Formula	Space group	lab value	Method	Electronic specific heat coefficient C<sub>el</sub>/T [mJ/(mol K²)]
monoclinic Ni<sub>4</sub>Au<sub>2</sub>Cu<sub>2</sub>Ag intermetallic	Cm	-	PBEsol+DMFT	47.709
trigonal hafnium titanium vanadium telluride HfTiVTe<sub>6</sub>	P3m1	-	PBEsol+DMFT	26.829
cubic GdNi<sub>4</sub>In intermetallic	F-43m	-	PBEsol+DMFT	13.410
cubic Ni<sub>3</sub>In intermetallic	Pm-3m	Ni3In (P63/mmc): Sommerfeld coefficient 51.6 mJ/(mol K²) (with the phonons' share taken from Ni₃Sn, at a low temperature, from the heat capacity, on a sintered polycrystal)	PBEsol+DMFT	26.224